Computed values

Compound	Space group	Case	Theory	Result	lab value
hexagonal Sc3Pd2In3	P-62m	-	PBEsol+DMFT	electronic heat capacity coefficient γ 11.048 mJ/(mol K²)	-
tetragonal Sr5Bi3F	I4/mcm	-	r²SCAN+rVV10	vibrational entropy (50 K) 82.8 J/(mol K); vibrational entropy (100 K) 190.8 J/(mol K); vibrational entropy (200 K) 328.5 J/(mol K); vibrational entropy (298 K) 414.9 J/(mol K); vibrational entropy (600 K) 569.7 J/(mol K); vibrational entropy (1000 K) 684.0 J/(mol K)	-
monoclinic BaLaAgO3	P21/m	-	r2SCAN meta-GGA	vibrational entropy (50 K) 30.6 J/(mol K); vibrational entropy (100 K) 74.4 J/(mol K); vibrational entropy (200 K) 143.4 J/(mol K); vibrational entropy (298 K) 193.2 J/(mol K); vibrational entropy (600 K) 291.0 J/(mol K); vibrational entropy (1000 K) 366.0 J/(mol K)	-
cubic Nb3Cr3N	Fd-3m	-	r2SCAN meta-GGA	energy above hull 107 meV/atom; cohesive energy 5.28 eV/atom; states at Fermi level 0.69 per eV per atom; unenhanced Sommerfeld coefficient 11.34 mJ/(mol K²); density 7.92 g/cm³	-
monoclinic Fe4Co4Si3Ge	Pm	-	PBEsol+DMFT	electronic heat capacity coefficient γ 211.3 mJ/(mol K²)	-
orthorhombic Au4In2SnBi	Fmmm	-	r2SCAN meta-GGA	energy above hull 65 meV/atom; cohesive energy 3.12 eV/atom; states at Fermi level 0.38 per eV per atom; unenhanced Sommerfeld coefficient 7.28 mJ/(mol K²); density 11.82 g/cm³; formation energy with spin-orbit coupling -0.101 eV/atom	-
trigonal VSeS	P3m1	3 + 3 superlattice	PBEsol+DMFT	electronic heat capacity coefficient γ 9.675 mJ/(mol K²)	-
rhombohedral Hf2Ta5Co6	R-3m	-	r2SCAN meta-GGA	energy above hull 107 meV/atom; cohesive energy 6.38 eV/atom; states at Fermi level 0.88 per eV per atom; unenhanced Sommerfeld coefficient 26.9 mJ/(mol K²); density 14.05 g/cm³; formation energy with spin-orbit coupling -0.164 eV/atom	-
tetragonal Ba4Sb2Te	I-42d	-	r²SCAN+rVV10, harmonic	ratio of the lowest phonon gap's upper edge to its lower (1 if there is no gap) by r2SCAN 1; zero-point energy by r2SCAN 14.9 meV per atom; vibrational entropy at 298 K by r2SCAN 351.4 J/(mol K)	-
cubic PdTe2	Pa-3	at 4 GPa	PBEsol+DMFT	electronic heat capacity coefficient γ 3.036 mJ/(mol K²)	PdTe2 (P-3m1): Sommerfeld coefficient = 6 mJ/(mol K²) (from 0.4 to 3 K, from the normal state's heat capacity, on a single crystal)
antiperovskite Ti3AlC	-	-	PBEsol+DMFT	electronic heat capacity coefficient γ 7.590 mJ/(mol K²)	-
monoclinic Pd4Au2Ag3	C2/m	-	PBEsol+DMFT	electronic heat capacity coefficient γ 4.959 mJ/(mol K²)	-